{"compound": "NOTi₆", "space_group": "P3̄1c, trigonal", "method": "r2SCAN", "volume [Å³/atom]": 13.7}
{"compound": "Sc4Mg3", "space_group": "I4/mmm", "method": "r2SCAN", "states at the Fermi level per eV per atom of its element (Sc 3d)": 0.65}
{"compound": "MnIrSi (manganese iridium silicide)", "space_group": "Pnma, orthorhombic", "method": "r2SCAN", "shear modulus [GPa]": 92.0, "Young's modulus [GPa]": 236, "Poisson ratio": 0.28, "density [g/cm³]": 10.7, "hydrostatic bulk modulus [GPa]": 176, "universal anisotropy index": 0.14}
{"compound": "HfTa₃Si₂ (hafnium tantalum silicide)", "space_group": "Fmm2, orthorhombic", "method": "r2SCAN", "formation energy [eV/atom]": -0.64}
{"compound": "AsGa₂In₂N₃", "space_group": "Cm, monoclinic", "method": "PET-OMat-S (machine-learned potential)", "elastic Debye temperature [K]": 350.8}
{"compound": "ZrW2O8", "space_group": "P213", "expt.": "bulk modulus 74.5 GPa (alpha, cubic, 300 K, resonant ultrasound)", "method": "SCAN", "bulk modulus [GPa]": 100}
{"compound": "NbPd₈ intermetallic", "space_group": "I4/mmm, tetragonal", "method": "r2SCAN", "shear modulus [GPa]": 66.5, "Young's modulus [GPa]": 179, "Poisson ratio": 0.35, "density [g/cm³]": 11.6, "hydrostatic bulk modulus [GPa]": 196, "universal anisotropy index": 1.2}
{"compound": "BaAg2SnS2Se2", "space_group": "C2", "system": "+1% biaxial strain in the (001) plane", "method": "TM", "volume [Å³/atom]": 26.2}
{"compound": "dysprosium oxide telluride", "space_group": "I4/mmm, tetragonal", "method": "r²SCAN + SOC", "undoped carriers of each sign (900 K) [per cm³]": 6.5e+16}
{"compound": "Hf₂N₂O", "space_group": "P1, triclinic", "system": "N self-interstitial", "method": "HSE06", "remark": "further charges may be stable", "transition level above valence band (0/-1) [eV]": 1.63, "transition level below conduction band (0/-1) [eV]": 1.52}
{"compound": "Cs₃KAg₂As₂ (cesium potassium silver arsenide)", "space_group": "Pm, monoclinic", "method": "r²SCAN+rVV10 shifted to the HSE06 gap", "calculated onset above band gap [eV]": 0.25, "onset of direct absorption at 10 per μm [eV]": 2.33, "direct absorption at 589 nm [per μm]": 3.0, "efficiency of an ideal solar cell 0.5 μm thick by direct absorption [%]": 23.2}
{"compound": "HfZrSi2", "space_group": "Pmn21", "method": "r2SCAN", "field gradient Vzz (Hf) [×10²¹ V/m²]": -3.51, "field gradient's asymmetry (Hf)": 0.66, "quadrupole coupling size (Hf) [MHz]": 286, "highest NQR line (Hf) [MHz]": 58.5, "field gradient Vzz (Zr) [×10²¹ V/m²]": -1.71, "field gradient's asymmetry (Zr)": 0.31}